Calculated properties

## Ba2AlAu (space group P3m1), on the lattice of Ba2MgAu
HSE06 hybrid DFT results
computed Eg: 0.00 eV

## Mg3ZnO4 (space group Pmmm, #47)
HSE06 hybrid DFT results
computed Eg: 4.86 eV

## Li3Y2USe6 (space group C2/m)
HSE06 hybrid DFT results
computed Eg: 1.02 eV

## CaMgSi (space group Pnma)
vdW-DF-cx results
computed Eg: 0.00 eV
lab value: band gap 0.26 eV (photoemission)

## La4RhIn12 (space group Im-3m, #229)
r2SCAN meta-GGA results
computed Eg: 0.00 eV

## Ac3O4 (space group P-31m, #162)
r2SCAN meta-GGA results
computed Eg: 0.63 eV

## AlB2N3 (space group Imm2, #44), [010] axis strained by -1.5%, remaining dimensions unchanged
optPBE-vdW results
computed Eg: 3.35 eV

## AgAs2O6 (space group C2/c, #15)
HSE06 hybrid DFT results
computed Eg: 1.88 eV

## Mo2VReS8 (space group Imm2, #44)
HSE06+D3(BJ) results
computed Eg: 1.09 eV

## FeNbO4 (space group Pnc2, #30)
HSE06 hybrid DFT results
computed Eg: 3.61 eV
lab value: FeNbO4 (phase not stated): band gap 2.05 eV (indirect, photoelectrolysis quantum efficiency)

## K2CdTe2 (space group Ibam)
HSE06 hybrid DFT results
computed Eg: 2.74 eV

## Mg4IrPtAl2 (space group P-6m2, #187), +2% (0001) biaxial strain
HSE06 hybrid DFT results
computed Eg: 0.00 eV

## CdGa2Cl4 (space group Pbam, #55)
HSE06 hybrid DFT results
computed Eg: 3.40 eV

## AgZrNO (space group P4/mmm, #123), at a pressure of 5 GPa
r2SCAN-L results
computed Eg: 0.00 eV

## Cu8Zn16Al7BS32 (space group I-42m, #121)
B3LYP results
computed Eg: 3.15 eV

## Sc4Hf3TiN8 (space group R-3m)
HSE06 hybrid DFT results
computed Eg: 0.00 eV